1. geikielite (MgTiO3) [R-3, no. 148]: HSE lattice thermal conductivity along a at 300 K by the Boltzmann equation in HSE06 11.46 W/(m K), lattice thermal conductivity along b at 300 K by the Boltzmann equation in HSE06 11.46 W/(m K), lattice thermal conductivity along c at 300 K by the Boltzmann equation in HSE06 10.47 W/(m K), free path beyond which half of the heat is carried at 300 K by the Boltzmann equation in HSE06 43.7 nm, mean lattice thermal conductivity with one isotope of each element at 300 K by the Boltzmann equation in HSE06 11.25 W/(m K), share of the heat-carrying phonons' scattering that is by four-phonon collisions at 300 K by the Boltzmann equation in HSE06 4.6 %; vs expt.: thermal conductivity = 7.53 W/(m K) (commercial dielectric ceramic grade), thermal conductivity = 6.7 W/(m K) (ceramic, 298 K, 1.7% porosity)
2. C6H4CdN4S2 [P21/m]: r²SCAN+rVV10 shifted to the HSE06 gap onset of direct absorption at 1 per μm 3.74 eV, calculated onset above band gap 0.13 eV, direct absorption at 589 nm 0.00 per μm, efficiency of an ideal solar cell 0.5 μm thick by direct absorption 0.5 %
3. Mg2Ga6Al [Amm2]: r²SCAN resistivity times mean free path along worst axis 11.5 ×10⁻¹⁶ Ω m²
4. Ag2Cr2AsS6 [C2/m]: r²SCAN volume 20.5 Å³/atom
5. CsLaSn2O6 [P4/mmm, no. 123], uniaxially strained by -1.5% along [001]: r²SCAN mean electron effective mass 0.22 m_e
6. IrGaGe [C2/m, no. 12]: HSE06, intrinsic part, bands filled at 300 K spin Hall conductivity in HSE06 416 ħ/e S/cm, spin Hall conductivity in HSE06 with the spin along its own flow 223 ħ/e S/cm
7. MgCdTe2 [Amm2], at 300 K: r²SCAN+rVV10 median free path (heat carriers) 51 nm, median speed (heat carriers) 1.3 km/s, median lifetime (heat carriers) 41 ps
8. KU2Te6 [Immm]: GGA-PBEsol formation energy -0.60 eV/atom
9. Y2Zn5Si [Cmcm]: r²SCAN bulk modulus 90 GPa
10. Cs5AgO2Te [P4/mmm]: HSE calculated band gap 2.26 eV
11. Rb4Br2IClF4 [Amm2, no. 38]: GGA-PBEsol static dielectric constant 8.6
12. NaMg2Mo2O8(OH)·H2O [Cm, no. 8]: HSE calculated least direct gap 5.76 eV, calculated band gap with spin-orbit coupling 5.76 eV, density 3.44 g/cm³, energy above competing phases -5 meV/atom
13. Fe4B6O12S [Cm, no. 8]: HSE calculated least direct gap 3.55 eV
14. C7H7NO2S4 [P21/c, no. 14], P = 3 GPa: r²SCAN+D4 volume 10.4 Å³/atom; vs expt.: C7H7NO2S4 (P21/c) at ambient pressure: volume = 11.97 Å³/atom (100 K, diffraction)
15. Sr3SiO [Pnma, no. 62], (001) surface plane, terminated by 2 Sr, with Sr beneath, from the bulk band edges: r²SCAN+rVV10 surface electron affinity 1.41 eV
16. Fe2P-type Pt2Ge [P-62m], (10-11) surface: r²SCAN surface energy 1.29 J/m2
17. C5H5CoN2S2 [P21/c, no. 14]: r²SCAN+rVV10 shifted to the HSE06 gap refractive index at long wavelengths 2.07, electronic permittivity 4.29, refractive index at 589 nm 2.20, birefringence at long wavelengths 0.465, birefringence at 589 nm 0.603, Abbe number 8.9
18. TlMnAlF6 [P312, no. 149]: r²SCAN+U shifted to the HSE06 gap refractive index at long wavelengths 1.51, electronic permittivity 2.27, refractive index at 589 nm 1.52, birefringence at long wavelengths 0.005, birefringence at 589 nm 0.006, Abbe number 50
19. Li2BaSi [Pmmn, no. 59]: r²SCAN bulk modulus 28 GPa
20. ZrIrCu2 [I4/mmm]: r²SCAN mean Bader basin volume (Zr) 12.1 Å³, mean Bader basin volume (Ir) 20.4 Å³, mean Bader basin volume (Cu) 12.8 Å³
21. FrSb2Se4 [P-1, no. 2]: r²SCAN+rVV10 mean Bader charge (Fr) 0.80 e, mean Bader charge (Sb) 0.96 e, mean Bader charge (Se) -0.68 e
22. Tl2NpCl4F2 [C2/m]: r²SCAN+rVV10 shifted to the HSE06 gap refractive index at long wavelengths 1.88, electronic permittivity 3.53, refractive index at 589 nm 1.92, birefringence at long wavelengths 0.092, birefringence at 589 nm 0.102, Abbe number 34
23. half-Heusler YPdBi [F-43m], at 300 K: r²SCAN frequency below which heat is carried (50%) 49 cm-1, frequency below which heat is carried (90%) 87 cm-1
24. SrPdAuGa2 [P4/nmm, no. 129]: r²SCAN mean Bader basin volume (Sr) 18.7 Å³, mean Bader basin volume (Pd) 22.4 Å³, mean Bader basin volume (Au) 28.5 Å³, mean Bader basin volume (Ga) 16.9 Å³
25. Ia-3 Lu2O3(110) on Fm-3m PbS(110): r²SCAN+rVV10 with HSE06 band edges valence offset (film less substrate) -2.47 eV
26. Ti3Pt4Sb4 [I-42m, no. 121], n-type carriers: r²SCAN + spin-orbit coupling (remark: The undoped crystal's own electrons and holes change the coefficient by 10 μV/K or more up to 10¹⁹ per cm³ at 900 K, and the second set's often at heavier doping and lower temperature too. Those values hang on the gap, and on giving electrons and holes the same relaxation time. HSE06 gives these bands a gap of 1.37 eV) Seebeck coefficient at 300 K (doping 1e+18 per cm³) -496 μV/K, Seebeck coefficient at 300 K (doping 1e+19 per cm³) -301 μV/K, Seebeck coefficient at 300 K (doping 1e+20 per cm³) -137 μV/K, Seebeck coefficient at 300 K (doping 1e+21 per cm³) -75 μV/K
27. LaRhS3 [Pnma, no. 62]: HSE calculated band gap 1.28 eV
28. C9H16ClCuNO8 [P-1, no. 2]: r²SCAN+rVV10 shifted to the HSE06 gap onset of direct absorption at 1 per μm 4.28 eV, calculated onset above band gap 0.03 eV, onset of direct absorption at 10 per μm 6.14 eV, direct absorption at 589 nm 0.00 per μm, efficiency of an ideal solar cell 0.5 μm thick by direct absorption 0.0 %
29. C18H18Br2N2O2 [P-1, no. 2]: r²SCAN+rVV10 volume 9.9 Å³/atom; vs expt.: volume = 10.70 Å³/atom (296 K, diffraction)
30. NaSc3Ga4Zr2N10 [R3m, no. 160]: r²SCAN formation energy -1.36 eV/atom
31. Ca7Sn2GeN2 [Cmmm, no. 65]: r²SCAN sunlight absorbed by an opaque piece 62 %, daylight through a 10 nm film 34 %, width of hyperbolic range 0.00 eV, mean interband ε2 from 800 to 2500 nm 7.6
32. Ba2Mo2N5 [C2/m]: r²SCAN interband ε2 (0.5 eV) 0.00, interband ε2 (0.75 eV) 0.28, interband ε2 (1 eV) 1.3, interband ε2 (1.25 eV) 2.3, interband ε2 (1.5 eV) 3.0, interband ε2 (2 eV) 5.7